DFT results

Task: estimate the r²SCAN+rVV10 result for a (130)-oriented surface of Cd<sub>2</sub>ZnSe<sub>2</sub>S (Imm2).
Answer: surface energy σ 0.63 J/m^2

Q: What does SevenNet-0 (machine-learned potential) give for La<sub>4</sub>Au<sub>3</sub>Li (Pmm2)?
A: The K<sub>0</sub> is 52 GPa.

Q: What does r²SCAN+rVV10 with HSE06 band edges give for a nitrogen atom occupying a sulfur lattice site in Janus SnSeS (P3m1)?
A: The (0/−) thermodynamic transition level above the valence band edge is 0.91 eV and the (0/−) thermodynamic transition level below the conduction band edge is 0.71 eV.

Q: What does HSE06 hybrid DFT give for Pd<sub>5</sub>InSb (P4/mmm)?
A: The bandgap calculated with spin–orbit coupling (SOC) is 0.00 eV.

Q: What does G0W0+BSE give for SiBr<sub>4</sub> (I-42m)?
A: The ground-state direct-exciton binding energy is 2.151 eV, the photon energy of the first optically allowed exciton resonance is 5.887 eV and the BSE refractive index at 589 nm is 1.731.

Task: estimate the r²SCAN+rVV10 result for K2AcBiTe4 (P2/m).
Answer: electron effective mass along the b axis 0.15 m0, effective electron mass at 4° to the a* axis 0.51 m0 and electron effective mass at 4° from the c axis 0.67 m0

Task: estimate the r²SCAN+rVV10 result for tetragonal CoSe.
Answer: density of states at the Fermi level 0.73 per eV per atom

Task: estimate the r2SCAN meta-GGA result for Mg2Rh2Al (P4/mbm).
Answer: interband part of Im ε(ω) at a photon energy of 0.5 eV 8.0, interband part of Im ε(ω) at a photon energy of 0.75 eV 8.3, interband part of Im ε(ω) at a photon energy of 1 eV 8.2, interband part of Im ε(ω) at a photon energy of 1.25 eV 11, interband part of Im ε(ω) at a photon energy of 1.5 eV 25 and interband part of Im ε(ω) at a photon energy of 2 eV 14

Q: What does SevenNet-l3i5+D3(BJ) (machine-learned potential) give for F (R-3m) (remark: without LO-TO splitting)?
A: The ω<sub>max</sub>(Γ) is 975 1/cm.

Q: What does r2SCAN meta-GGA give for La<sub>4</sub>COS<sub>2</sub> (P2/m)?
A: The reflectance (λ = 450 nm) is 18 %, the reflectance (λ = 550 nm) is 17 %, the reflectance (λ = 633 nm) is 25 % and the reflectance (λ = 650 nm) is 25 %.

Q: What does r²SCAN with HSE06 band edges give for a fluorine atom occupying an oxygen lattice site in Ca<sub>2</sub>PtSnO<sub>6</sub> (P2<sub>1</sub>/c) (site multiplicity 4, Wyckoff letter e, coordinates 0.14 0.2 0.45) (remark: further charges may be stable)?
A: The (+/0) thermodynamic transition level above the valence band edge is 1.94 eV and the (+/0) thermodynamic transition level below the conduction band edge is 0.81 eV.

Task: estimate the r2SCAN meta-GGA result for NpSeF (P-6m2).
Answer: m<sub>e</sub>* (∥ ab) 0.55 m0 and electron effective mass m<sub>e</sub>* along the c direction 0.24 m0

Task: estimate the r²SCAN with spin-orbit coupling result for KAg2PS4 (I-42m) (on the r2SCAN structure).
Answer: calculated energy gap 1.60 eV
In experiments on KAg2PS4 (I-42m), the optical gap is 2.92 eV (at an unstated temperature, from a Tauc plot).

Q: What does EAM (force field) give for Pt4Au3 (R-3m)?
A: The K<sub>0</sub> is 197 GPa.

Task: estimate the PET-OMAD-S (machine-learned potential) result for V<sub>5</sub>Ru (Cmmm) (remark: without LO-TO splitting).
Answer: ω<sub>max</sub>(Γ) 305 1/cm

Task: estimate the r²SCAN+U result for a neutral cobalt monovacancy in farringtonite-type Co<sub>3</sub>(PO<sub>4</sub>)<sub>2</sub> (P2<sub>1</sub>/c) (Wyckoff position 4e at (0.02, 0.14, 0.61), Co-rich limit).
Answer: energy of formation 4.40 eV